Computed values

Crystal, Space group, System, Theory, Remark, Result, lab value
tau-Hf2Co21B6, -, -, PBEsol+DMFT at 600 K with a fixed double counting, -, "magnetic-ion character at the poorer band edge in DMFT, set to 0 if gapless or if a wide band determines the gap 0.00 %; average long-lived magnetic moment of the Co atoms from DMFT 0.43 μ_B", -
CsCl-type TbZn (111)/rhombohedral Bi4Se3 (0001), -, -, r2SCAN+rVV10, -, separation work 2.86 J/m^2; minimum interfacial distance 2.48 Å; CPD -2.48 eV, -
Ba2HFCl2, #115, on the lattice of Sr2HFCl2, optPBE-vdW, -, lowest q = 0 optical phonon frequency ν_opt (minus sign if imaginary) 85.09 cm^-1, -
δ-FeAl3Si2, #60, -, DFT-r2SCAN, -, superconducting gap variation over the Fermi surface (r2SCAN) 40 %; intrinsic coherence length ξ_0 from r²SCAN 160 nm; r2SCAN London penetration depth λ_L in the clean limit 89 nm; r2SCAN product λ⟨ω²⟩ of EPC constant and mean square phonon frequency 473 meV²; logarithmic average phonon frequency ω_log in r2SCAN 26.0 meV, -
ordered Mg0.5Hg0.5S, #26, -, DFT-HSE06, -, calculated largest eigenvalue gap in the neighborhood of the Fermi level 2.209 eV; calculated energy gap between occupied and unoccupied states 2.209 eV, -
Cu2GaAlSe4, I-4, -, DFT-HSE06, -, calculated minimum direct band gap 1.78 eV; calculated E_g (with SOC) 1.75 eV, "CuAl0.5Ga0.5Se2 (alloy): band gap = 2.21 eV (single crystal, 10 K, from A exciton series, wavelength-modulated reflectivity)"
MgBr2·4H2O, #14, -, r2SCAN+rVV10, -, hull distance 0.0 meV per atom; cohesive energy E_c 3.58 eV atom⁻¹; ρ 2.47 g/cm³, -
CaC4O4, #141, -, DFT-r2SCAN, -, electric field gradient V_zz at Ca 3.51 ×10²¹ V/m²; calcium electric field gradient (EFG) asymmetry parameter 0.00; Ca quadrupolar coupling constant C_Q (absolute value) 3.47 MHz; max. NQR freq. (Ca) 0.743 MHz; electric field gradient V_zz at O -11.5 ×10²¹ V/m²; oxygen electric field gradient (EFG) asymmetry parameter 0.71, -
NaAcCd2O4, #139, -, DFT-r2SCAN, -, "DOS effective mass m_d* of the conduction band 0.18 m_e; electron effective density of states (Nc) at room temperature 1.9e+18 per cm³; energy separation between the two lowest conduction bands 4.89 eV; hole effective mass 0.73 m_e; m*_DOS,h 4.8 m_e; valence band effective density of states N_v at room temperature 2.7e+20 per cm³", -
PbGeS3, P21/c, -, r2SCAN+rVV10, -, elastic shear modulus 17.7 GPa; Young modulus 43.6 GPa; Poisson's ratio 0.23; ρ 5.02 g/cm³; K 25.7 GPa; universal elastic anisotropy (A_U) 0.69, density = 5.05 g/cm³ (monoclinic)
AlS, #194, -, r2SCAN+D3(BJ), -, lowest q = 0 optical phonon frequency ν_opt (minus sign if imaginary) 27.24 cm^-1, -
MgGeN2, #8, -, DFT-r2SCAN, -, elastic shear modulus 86.6 GPa; Young modulus 220 GPa; Poisson's ratio 0.27; ρ 4.40 g/cm³; K 159 GPa; universal elastic anisotropy (A_U) 1.5, "MgGeN2 (Pna21): density = 4.41 g/cm³ (X-ray density, X-ray powder diffraction)"
La6RuRhIn2, #148, -, DFT-r2SCAN, -, volume-normalized absorption cross section of a small nanosphere in water (400–700 nm) 19 μm²/μm³; volume-normalized absorption cross section of a small nanosphere in water (700–1350 nm) 5.1 μm²/μm³, -
Fe2Co7Ni, #12, -, DFT-r2SCAN, -, N_3d(E_F) of Fe in states/(eV·Fe atom) 0.58; N_3d(E_F) of Co in states/(eV·Co atom) 0.76; N_3d(E_F) of Ni in states/(eV·Ni atom) 0.91, -
SrMg6Ga4, #187, -, DFT-r2SCAN, -, ρ × λ (worst axis) 25.3 ×10⁻¹⁶ Ω m², -
(02-21) Bi2InO6 surface, #150, -, r2SCAN+rVV10, -, surface energy per unit area 1.02 J/m^2, -
TiPd3Sn, Cmcm, -, DFT-r2SCAN, -, DOS(E_F) (with SOC) 0.40 per eV per atom, -
EuLiSF, #129, -, DFT-r2SCAN, without LO-TO splitting, highest optical phonon frequency at Γ 465 cm^-1, -
RbEu(SO4)2, #15, -, DFT-r2SCAN, without LO-TO splitting, highest optical phonon frequency at Γ 1179 cm^-1, -
Ca6Ni2Au, #71, -, DFT-r2SCAN, -, nearest-neighbour Ni–Ni distance 2.28 Å; closest Ca–Ni contact distance 2.86 Å; closest Ca–Au contact distance 3.04 Å, -
C8H12I2N4Se2, #2, -, r2SCAN+rVV10, -, average Bader charge of C 0.51 e; average Bader charge of H 0.17 e; average Bader charge of N -1.33 e; average Bader charge of Se 0.24 e; average Bader charge of I -0.64 e, -
SrTl, -, "(110) film, about 8 Å thick, with Ba for the outermost Sr", DFT (LDA), doubtful, DOS within ~0.2 eV of E_F 0.555 states/eV per atom, -
zinc-blende ZnTe (110)/trigonal BaMg2Bi2 (0001) interface, -, -, r2SCAN+rVV10 with HSE06 band edges, -, E_v(film) - E_v(substrate) -0.94 eV; E_c(film) - E_c(substrate) 0.53 eV, -
1T-SnSe2, #164, +2% uniaxial strain along [0001], r2SCAN+D3(BJ), -, lowest q = 0 optical phonon frequency ν_opt (minus sign if imaginary) 120.2 cm^-1; direction-averaged lattice contribution to the thermal conductivity at room temperature 6.936 W m-1 K-1; κ_lat ⊥ c at room temperature 9.844 W m-1 K-1; c-axis lattice thermal conductivity at room temperature 1.121 W m-1 K-1; directionally averaged lattice thermal conductivity at room temperature without isotope scattering 7.063 W m-1 K-1, "unstrained SnSe2 (P-3m1): thermal conductivity = 0.9 W/(m K) (single crystal, along c, 300 K, laser flash), thermal conductivity = 6.9 W/(m K) (single crystal, in the basal plane, 300 K, laser flash)"